crystal  symmetry  method  result  measured
perovskite YTiO3  Pnma  DFT (r2SCAN)  volume 12 Å³ per atom  volume 11.47 Å³/atom (127 K, diffraction)
YPt4In4  P6_3/mmc  DFT (r2SCAN)  energy of formation -0.8 eV per atom  -
Ag  -  DFT-LDA  volume 16 Å³ per atom  volume 16.87 Å³/atom (diffraction)
In(SH)S  R3m  r2SCAN, of the electrons alone, at long wavelengths  refractive index 2.224; birefringence 0.163  -